Computed values

Within r²SCAN+rVV10, BiSb3Te6 (R-3m) is found to have a shear modulus G of 19.7 GPa, a tensile modulus of 48.6 GPa, a Poisson's ratio (μ) of 0.23, a crystallographic density Dx of 6.66 g/cm³, a bulk modulus of 28.2 GPa and a universal elastic anisotropy index of 1.7. Experiment gives BiSb3Te6 (alloy, R-3m) a shear modulus of 20 GPa (ultrasonic pulse-echo) and a bulk modulus of 39 GPa (ultrasonic pulse-echo). Experiment gives Bi0.5Sb1.5Te3 (alloy, R-3m) a Young's modulus of 51 GPa (polycrystal, melt spun, plasma activated sintered, pulse-echo) and a Poisson's ratio of 0.36 (polycrystal, zone melted, normal to growth direction).
Within r²SCAN+rVV10, C₁₆H₂₆B₂N₂O₈ (P1, #1) is found to have a shear modulus G of 8.0 GPa, a tensile modulus of 20.7 GPa, a Poisson's ratio (μ) of 0.29, a crystallographic density Dx of 1.47 g/cm³, a bulk modulus of 14.1 GPa and a universal elastic anisotropy index of 4.5.
Within r²SCAN+U, brownmillerite-type Ca₂Fe₂O₅ is found to have a shear modulus G of 60.2 GPa, a tensile modulus of 158 GPa, a Poisson's ratio (μ) of 0.31, a crystallographic density Dx of 4.03 g/cm³, a bulk modulus of 137 GPa and a universal elastic anisotropy index of 0.06. When it is measured, the density is 3.98 g/cm³.
Within r²SCAN+rVV10, Er₇IrI₁₂ (R-3, #148) is found to have a shear modulus G of 15.1 GPa, a tensile modulus of 37.1 GPa, a Poisson's ratio (μ) of 0.23, a crystallographic density Dx of 6.64 g/cm³, a bulk modulus of 22.5 GPa and a universal elastic anisotropy index of 0.21.
Within r2SCAN, Y₂OSe₂ (Pnma, #62) is found to have a shear modulus G of 33.8 GPa, a tensile modulus of 87.9 GPa, a Poisson's ratio (μ) of 0.30, a crystallographic density Dx of 5.31 g/cm³, a bulk modulus of 72.9 GPa and a universal elastic anisotropy index of 0.49.
Ti4C3P (R-3m) was studied in r2SCAN, where its shear modulus G equals 157 GPa, its tensile modulus equals 380 GPa, its Poisson's ratio (μ) equals 0.21, its crystallographic density Dx equals 4.72 g/cm³, its bulk modulus equals 221 GPa and its universal elastic anisotropy index equals 0.05.
LaRhH₃ (Pm-3m, #221) was studied in r2SCAN, where its shear modulus G equals 23 GPa and its tensile modulus equals 64 GPa.
Within r2SCAN, Y₅ZnSi₂ (I4/mcm, #140) is found to have a shear modulus G of 37.8 GPa, a tensile modulus of 94.5 GPa, a Poisson's ratio (μ) of 0.25, a crystallographic density Dx of 4.69 g/cm³, a bulk modulus of 63.4 GPa and a universal elastic anisotropy index of 0.08.
Within r2SCAN, TbMg₂ (P6₃/mmc, #194) is found to have a shear modulus G of 24 GPa and a tensile modulus of 61 GPa.
KNaIr₄Zn₂Ge₄ (P4mm, #99) was studied in r²SCAN+rVV10, where its shear modulus G equals 36 GPa and its tensile modulus equals 89 GPa.
Na3PtH4 (Cmcm) was studied in r2SCAN, where its shear modulus G equals 14.7 GPa, its tensile modulus equals 37.0 GPa, its Poisson's ratio (μ) equals 0.26, its crystallographic density Dx equals 3.93 g/cm³, its bulk modulus equals 25.9 GPa and its universal elastic anisotropy index equals 0.65.
Within r2SCAN, Ca₃Be₆(B₃O₁₀)(BO₃)₂F (P6₃/m, #176) is found to have a shear modulus G of 90.5 GPa, a tensile modulus of 227 GPa, a Poisson's ratio (μ) of 0.25, a crystallographic density Dx of 3.10 g/cm³, a bulk modulus of 154 GPa and a universal elastic anisotropy index of 0.51.